Calculations on a Li_{Sn} center in tetragonal SnS2 (space group No. 141) (1 in 8) with rev-vdW-DF2 yield a calculated widest gap in the density of states around EF of 0.612 eV and a calculated occupied-unoccupied gap of 0.000 eV. In experiments on undoped SnS2 (P-3m1), the band gap is 2.34 eV (indirect absorption edge at 5-300 K).
Calculations on a Sb_{Si} center in X1-Gd2SiO5 (1 in 4) with hybrid DFT (HSE06) (remark: doubtful) yield a calculated widest gap in the density of states around EF of 2.350 eV. When undoped Gd2SiO5 (monoclinic, P21/c) is measured, the band gap is 5.95 eV (single crystal).
With hybrid DFT (HSE06), we obtain for an In_{Ga} center (site 6 of 6) in orthorhombic Ga6AlP4As3 (space group No. 44) (1 in 12) a calculated widest gap in the density of states around EF of 2.034 eV and a calculated occupied-unoccupied gap of 2.034 eV.
With hybrid DFT (HSE06), we obtain for cubic double perovskite Sr2AlNbO6 a calculated widest gap in the density of states around EF of 4.554 eV and a calculated occupied-unoccupied gap of 4.554 eV.
With hybrid DFT (HSE06), we obtain for a neutral S interstitial in CuBiHfS4 (space group Imma) (28-atom cell) a calculated widest gap in the density of states around EF of 1.257 eV and a calculated occupied-unoccupied gap of 1.257 eV.
With GW (G₀W₀@r²SCAN), we obtain for a neutral Te vacancy in MgTl2SiTe4 (space group I-42m) (32-atom cell) a calculated widest gap in the density of states around EF of 1.129 eV and a calculated occupied-unoccupied gap of 1.129 eV.
With evGW0@PBEsol, we obtain for trigonal Ga9TeSe5S3 (space group No. 143) (far pair) a calculated widest gap in the density of states around EF of 1.836 eV and a calculated occupied-unoccupied gap of 1.836 eV.
Calculations on a N_{P} center in CdSnP2 chalcopyrite (1 in 16) with DFT (r2SCAN) yield a calculated widest gap in the density of states around EF of 0.502 eV and a calculated occupied-unoccupied gap of 0.502 eV. Experiment gives undoped CdSnP2 (I-42d) a band gap of 1.2 eV.
With hybrid DFT (HSE06), we obtain for a Pt_{Si} center (site 2 of 3) in orthorhombic BaSi2 (1 in 16) a calculated widest gap in the density of states around EF of 0.577 eV and a calculated occupied-unoccupied gap of 0.000 eV. Experimentally, undoped BaSi2 (Pnma) has a band gap of 1.24 eV (diffuse reflectance).
Calculations on Pb8S5SeTe2 (space group P2/m) with hybrid DFT (HSE06) yield a calculated widest gap in the density of states around EF of 0.638 eV and a calculated occupied-unoccupied gap of 0.638 eV.
Calculations on monoclinic InAlSe2 (space group No. 9) with DD-PBE0 yield a calculated widest gap in the density of states around EF of 1.125 eV and a calculated occupied-unoccupied gap of 1.125 eV.
With r²SCAN+rVV10, we obtain for a Va_{Ge} (q = 0) center in monoclinic LaAlGeO5 (space group No. 15) (48-atom cell) a calculated widest gap in the density of states around EF of 4.050 eV and a calculated occupied-unoccupied gap of 4.050 eV.
Calculations on a Rh_{Cu} center in delafossite LaCuO2 (space group No. 166) (1 in 8) with hybrid DFT (HSE06) (remark: doubtful) yield a calculated widest gap in the density of states around EF of 2.271 eV.
With DFT (LDA), we obtain for triclinic Zn5SSe3Te (space group No. 1) a calculated widest gap in the density of states around EF of 0.930 eV and a calculated occupied-unoccupied gap of 0.930 eV.
With HISS, we obtain for tetragonal Sn2TiO4 (space group No. 135) a calculated widest gap in the density of states around EF of 2.287 eV and a calculated occupied-unoccupied gap of 2.287 eV. In the lab, it shows a band gap of 1.5 eV (powder, surface photovoltage spectroscopy).
Calculations on a Va_{Se} (q = 0) center (next to 2 Cd, 2 Pb and 2 Sn) in triclinic Pb3CdSn2Se6 (space group No. 1) (24-atom cell) with DFT (LDA) yield a calculated widest gap in the density of states around EF of 0.426 eV and a calculated occupied-unoccupied gap of 0.426 eV.
Calculations on a Se_{S} (q = 0) center (site 3 of 4) in monoclinic CdZn5S4Se2 (space group No. 6) (24-atom cell) with DFT (r2SCAN) yield a calculated widest gap in the density of states around EF of 2.037 eV and a calculated occupied-unoccupied gap of 2.037 eV.
Calculations on an Al_{Se} center in trigonal Se (5.56% Al) with rVV10 yield a calculated widest gap in the density of states around EF of 0.229 eV and a calculated occupied-unoccupied gap of 0.000 eV. Experiment gives undoped Se (hexagonal (grey, metallic), P3121) a band gap of 1.79 eV (300 K).
Calculations on an Y_{Ca} center in matlockite-type CaHCl (1 in 8) with MS-PBEl yield a calculated widest gap in the density of states around EF of 3.984 eV and a calculated occupied-unoccupied gap of 0.127 eV.
Calculations on a Cl_{F} center (5-fold site) in tetragonal Rb2CuF5 (space group No. 123) (1 in 20) with revPBE0 yield a calculated widest gap in the density of states around EF of 3.367 eV, a calculated occupied-unoccupied gap of 3.093 eV, a total spin moment per cell of 4 Bohr magnetons and a maximum spin magnetic moment on a single atom of 1.201 Bohr magnetons.
Calculations on Si substituting for Ge in Cu2CdGeS4 (space group I-42m) (1 in 4) with hybrid DFT (HSE06) yield a calculated widest gap in the density of states around EF of 1.797 eV and a calculated occupied-unoccupied gap of 1.797 eV. Experimentally, undoped Cu2CdGeS4 (orthorhombic wurtzite-like, Pmn21) has a band gap of 2.05 eV (quoted from earlier experiment).
Calculations on an Al_{Cd} center (site 3 of 4) in monoclinic Cd2SeTe (space group No. 8) (1 in 16) with hybrid DFT (HSE06) yield a calculated widest gap in the density of states around EF of 1.111 eV and a calculated occupied-unoccupied gap of 0.000 eV.
Calculations on rhombohedral CaCrF6 (space group No. 148) with DFT (r2SCAN) yield a calculated widest gap in the density of states around EF of 1.812 eV and a calculated occupied-unoccupied gap of 0.725 eV.
With hybrid DFT (HSE06), we obtain for rhombohedral Cu3P2O8 (space group No. 146) (remark: not the ground state; doubtful) a calculated widest gap in the density of states around EF of 3.355 eV.
With r²SCAN+rVV10, we obtain for Se substituting for N in AgH4WNS4 (space group I-4) (1 in 4) a calculated widest gap in the density of states around EF of 1.464 eV and a calculated occupied-unoccupied gap of 0.132 eV.
Calculations on hexagonal FrZnAs (space group No. 194) with hybrid DFT (HSE06) yield a calculated widest gap in the density of states around EF of 0.659 eV and a calculated occupied-unoccupied gap of 0.659 eV.
With DD-r²SCANH, we obtain for Te substituting for Nb (6-fold site) in Ba5Nb4O15 (space group P-3m1) (1 in 4) a calculated widest gap in the density of states around EF of 2.238 eV, a calculated occupied-unoccupied gap of 1.845 eV, a total spin moment per cell of 1 Bohr magnetons and a maximum spin magnetic moment on a single atom of 0.267 Bohr magnetons. When undoped Ba5Nb4O15 (P-3m1) is measured, the band gap is 3.59 eV (powder, UV-vis diffuse reflectance).
Calculations on a Bi_{Zr} center in a sheet of HfZrS2Se2 (16.7% Bi) with hybrid DFT (HSE06) yield a calculated widest gap in the density of states around EF of 1.689 eV and a calculated occupied-unoccupied gap of 0.000 eV.
With DFT (r2SCAN), we obtain for monoclinic PbBiO2F (space group No. 11) a calculated widest gap in the density of states around EF of 2.602 eV and a calculated occupied-unoccupied gap of 2.602 eV.
Calculations on a Mo_{Al} center (6-fold site) in θ-Al2O3 (space group No. 12) (1 in 12) with B1WC yield a calculated widest gap in the density of states around EF of 3.405 eV, a calculated occupied-unoccupied gap of 3.405 eV and a total spin moment per cell of 3 Bohr magnetons. As measured, undoped Al2O3 (θ, C2/m) has a band gap of 7.4 eV.